Computed values

[HSE] ZrTiPt in Imma: calculated band gap = 0.00 eV
[DD-r2SCANH with spin-orbit coupling] cubic rubidium hexabromotellurate, using the r2SCAN-rVV10 relaxed structure: calculated band gap = 3.06 eV; vs measured: optical gap 2.0 eV (300 K, diffuse reflectance)
[GGA-PBEsol] ordered W0.8Mo0.2 in Fmmm, +0.8% uniaxial deformation along [010]: calculated band gap = 0.00 eV
[HSE] Ti2NbPd8 in C2/m: calculated band gap = 0.00 eV